1. Ag3Ti [P4/mmm]: DFT-PBE ΔEf 0.04 eV/atom
2. D019 Ni3Zr [P63/mmc]: DFT-PBE (remark: doubtful: it includes the strain energy of another functional's geometry) ΔEf -0.47 eV/atom
3. TiPbSe3 [P4mm]: DFT-PBEsol mean atomic volume 26.5 Å^3/atom
4. TiLiTe2 [R3m]: r2SCAN+rVV10 (remark: the magnetic order is undecided) highest magnetic moment on any atom 0.87 Bohr magnetons, saturation magnetization 0.13 T, energy of the lowest non-ferromagnetic order relative to the ferromagnetic state 1 meV per magnetic atom
5. AlGaP2 [P-4m2], biaxial ε∥ = -2%, (001) plane: DFT-PBEsol transverse wave speed cT in a polycrystalline solid 3.844 km/s, elastic-constant Debye temperature TD 471.1 K
6. Al3Fe3Y2Lu [R-3m]: DFT-r2SCAN ΔEf -0.29 eV/atom
7. YGa2 [P6/mmm], +3.6% biaxial strain in the (0001) plane: DFT-PBEsol (remark: doubtful) strain energy Es 14.75 meV/atom
8. Y2Sc2InN5 [I4/mmm]: DFT-PBE elastic-constant Debye temperature TD 633.4 K
9. AlB2-type LuB2 [P6/mmm]: DFT-PBE D_calc 9.75 g/cm³, E_compound − E_competing phases -151 meV/atom, E_coh 6.24 eV/atom, DOS at EF 0.29 per eV per atom [experimental value: density = 9.76 g/cm³ (AlB2 type, calculated from lattice constants)]
10. VNb2N3 [P-6m2], neutral vanadium vacancy (Vac_V), simulation box of 24 atoms: DFT-PBE avg. 1NN radial relaxation around the defect (+ outward, − inward) 0.113 Å, displacement d_max of the most displaced host atom 0.115 Å
11. ZnZrN2 [Pna21]: DFT-r2SCAN D_calc 5.66 g/cm³, E_compound − E_competing phases 59 meV/atom, E_coh 5.25 eV/atom
12. lutetium fluoride [R-3c]: r2SCAN+U+rVV10 magnetization M 0.00 Bohr magnetons per atom
13. SnS incorporating 10% SnSe and 10^18.55 silver atoms per cm³, grown at 400 °C with anion share 1 under a hydrogen pressure of 10^−1.5 bar and subsequently heat-treated at 400 °C: r2SCAN (remark: hydrogen from H2 or its compound with the anion, whichever gives it the lower chemical potential; in holes, at the solubility limit) log10 of the doping limit per cubic centimeter 19.83
14. delta′-NbN [P63/mmc]: PET-OMAD-S (machine-learned potential) mean atomic volume 10.4 Å^3/atom [experimental value: volume = 10.55 Å³/atom (diffraction)]
15. rutile MgF2 [P42/mnm]: DFT-PBEsol unit-cell parameter a 4.637 Å, lattice parameter c 3.063 Å, D_calc 3.142 g/cm³, mean nearest-neighbour distance 1.989 Å [experimental value: a = 4.621, c = 3.05 Å (sellaite, rutile type, 291 K, X-ray diffraction), density = 3.148 g/cm³ (sellaite)]
16. Fe4B [P4/mbm], double counting: fixed, kelvin: 600: PBEsol+DMFT at 600 K with a fixed double counting DMFT magnetic-ion character of the band-edge states (lesser of the two edge values, 0 if there is no gap or a broad band defines it) 0.0 %